First-principles data

| Compound | Space group | Case | Theory | Remark | Magnetic moment [μB/atom] | lab value |
|---|---|---|---|---|---|---|
| MnCa2Te3 | Cmcm, #63 | - | r²SCAN+rVV10 | - | 0.00 | - |
| NbTi3C2N2 | Pmm2, #25 | - | LAK | - | 0.11 | - |
| γ-AlBaF5 | - | - | r²SCAN+rVV10 | - | 0.00 | - |
| Al4ZnTi5 | P4/mmm, #123 | - | r2SCAN | - | 0.20 | - |
| Sn3Sc5 | P6_3/mcm, #193 | - | LDA | - | 0.00 | - |
| Y3Sb2Te | Immm, #71 | - | r²SCAN+rVV10 | - | 0.00 | - |
| LaBN2 | R-3c, #167 | - | r2SCAN | - | 0.00 | - |
| ordered V3Ge0.5Si0.5 | Pm-3, #200 | - | r2SCAN | the magnetic order is undecided | 0.17 | - |
| Sr7Ga16PoTe16Se16 | P2 | - | HSEsol | - | 0.00 | - |
| Ag2MoO4 | Fd-3m | - | HSE06 | - | 0.00 | - |
| hexagonal GdO3H3 | - | - | r2SCAN | - | 0.00 | saturation moment per atom 0.9986 μB (powder, in a saturating field, 2 K, SQUID magnetisation) |
| RhNi2MgN | P4/mmm, #123 | - | r2SCAN | - | 0.00 | - |
| Y3VFe8 | R3m | - | r2SCAN | - | 1.15 | - |
| Co2Ag2Ir3 | Cm | +0.8% biaxial strain in the (001) plane | r2SCAN | - | 0.82 | - |
| pyrite-type RhS2 | - | - | r2SCAN | - | 0.00 | - |
| Y12MgCo5 | Immm | - | r2SCAN | - | 0.00 | - |
| SnTi3 | Pm-3m, #221 | - | r2SCAN | - | 1.00 | - |
| Pa4CeO10 | I4/mmm, #139 | - | r2SCAN | - | 0.00 | - |
| RuRb4O4 | I4/m, #87 | - | r2SCAN | - | 0.00 | - |
| Mo3CuCsO10 | Pna2_1, #33 | - | r²SCAN+U | - | 0.00 | - |
| PuHF4 | Cmcm, #63 | - | r²SCAN+U | - | 0.00 | - |
| Ti6CoZn | I4/mmm | - | PBEsol | - | 0.09 | - |
| Sr2MgTeO6 | I4/m | - | r2SCAN | - | 0.00 | - |
| SrMn2SiAs | I4mm | - | r2SCAN | - | 0.00 | - |